Formula & Symmetry & System & Theory & Remark & Result & experimental value \\
\hline
D0a Ni3Ta & - & - & r2SCAN meta-GGA & - & volume 12 Å³/atom & volume 12.34 Å³/atom (diffraction) \\
Sn2TaNbS4 & P-6m2 & - & r2SCAN meta-GGA & - & interband ε2 (0.5 eV) 24; interband ε2 (0.75 eV) 8.5; interband ε2 (1 eV) 13; interband ε2 (1.25 eV) 9.2; interband ε2 (1.5 eV) 9.0; interband ε2 (2 eV) 9.4 & - \\
B1 barium monoxide & - & - & G0W0@r2SCAN & - & calculated least direct gap by G0W0, before the exciton 3.79 eV & - \\
SiGe(100) contacted by PdAs2 & - & - & r2SCAN with HSE06 band edges & this method failed its lab check & electron barrier 0.79 eV; hole barrier 0.25 eV & - \\
Ni3La & R-3m, #166 & - & r2SCAN meta-GGA & - & mean Bader charge (La) 1.42 e; mean Bader charge (Ni) -0.47 e & - \\
Cr2Mn3Te8 & P-3m1, #164 & - & r2SCAN+rVV10 & - & electrons per atom (filled shells, Mn 3d) 5.5; band centre from the Fermi level (filled shells, Mn 3d) -3.50 eV; electrons per atom (filled shells, Cr 3d) 4.9; band centre from the Fermi level (filled shells, Cr 3d) -2.22 eV; electrons per atom (filled shells, Te 5s) 1.9; band centre from the Fermi level (filled shells, Te 5s) -11.31 eV & - \\
PdBaSi & P213, #198 & - & r2SCAN meta-GGA & - & plasma frequency 2.26 eV; rms Fermi velocity 4.77 ×10⁵ m/s; resistivity times mean free path 46.1 ×10⁻¹⁶ Ω m² & - \\
FeCeCsSe3 & Cmcm, #63 & - & r2SCAN+rVV10 & - & magnetisation 0.19 T; spin polarisation at Fermi level -100 % & - \\
CaMgTi4O10 & Amm2 & +1% uniaxial strain along [001], other dimensions held & DD-r2SCANH & - & calculated band gap 6.1 eV & - \\
CrMgF6 & R-3, #148 & temperature: 300 K & r2SCAN+U & - & frequency below which heat is carried (50%) 79 cm-1; frequency below which heat is carried (90%) 298 cm-1 & - \\
Fe13Ge3 & Amm2, #38 & - & r2SCAN meta-GGA & - & volume 12 Å³/atom & - \\
BaZrSe3 (barium zirconium selenide) & C2221, #20 & - & r2SCAN+rVV10 & - & nearest neighbours (Zr–Se) 2.59 Å; nearest neighbours (Ba–Se) 3.56 Å & - \\
C26H18I2N2Pd & P-1, #2 & - & r2SCAN+rVV10 & - & volume 11 Å³/atom & - \\
BaAl(BO3)F2 & P63/m & - & r2SCAN meta-GGA & without LO-TO splitting & highest zone-center phonon frequency 1290 cm-1 & - \\
InRu4Hf3 & R-3m, #166 & - & r2SCAN meta-GGA & - & elastic constant (C11) 331 GPa; elastic constant (C12) 136 GPa; elastic constant (C13) 147 GPa; elastic constant (C33) 323 GPa; elastic constant (C44) 104 GPa; elastic constant (C14) 10.1 GPa & - \\
Ca2PdSb & P21/m & - & r2SCAN+rVV10 & - & mean Bader basin volume (Ca) 15.3 Å³; mean Bader basin volume (Pd) 34.0 Å³; mean Bader basin volume (Sb) 40.9 Å³ & - \\